First-principles data

With r2SCAN+rVV10, we obtain for Tl2(OH)Br (P21/m, monoclinic) a formation energy of -0.90 eV per atom.
Calculations on Y2HfO5 (Cmcm, orthorhombic) with HSE06 yield a formation energy of -3.69 eV per atom.
With PBE, we obtain for PrFe2B6 (Immm, orthorhombic) a formation energy of -0.45 eV per atom.
With PBE, we obtain for YScIn2N4 (P4mm) (remark: doubtful: it includes the strain energy of another functional's geometry) a formation energy of -0.91 eV per atom.
With r2SCAN+rVV10, we obtain for LiICl6 (R-3) a formation energy of -0.71 eV per atom.
With r2SCAN+rVV10, we obtain for TiNi2Sn (Fm-3m, cubic) (remark: doubtful: it includes the strain energy of another functional's geometry) a formation energy of -0.47 eV per atom. Experimentally, it has a formation enthalpy of -187 kJ/mol, or -0.485 eV/atom (298 K, direct reaction calorimetry).
With r²SCAN, we obtain for MnAl3 (Pm-3m, cubic) a formation energy of -0.19 eV per atom. In experiments on MnAl3 (phase not stated), the formation enthalpy is -15.3 kcal/mol, or -0.166 eV/atom (298 K).
Calculations on PrPtSi (P63/mmc, hexagonal) with PBE yield a formation energy of -1.08 eV per atom.
With r2SCAN+D3, we obtain for β-beryllium hydroxide a formation energy of -1.83 eV per atom. Experimentally, Be(OH)2 (P212121) has a formation enthalpy of -907.1 kJ/mol (298.15 K).
Calculations on Yb2PdCu2Zn4 (C2/m, monoclinic) with r²SCAN yield a formation energy of -0.38 eV per atom.
Calculations on Cs2Sn2Cl3Br3 (Pmmm, orthorhombic) with PET-OMat-S (machine-learned potential) yield a formation energy of -1.49 eV per atom.
Calculations on Os9Ir (R3m) with r²SCAN yield a formation energy of 0.01 eV per atom.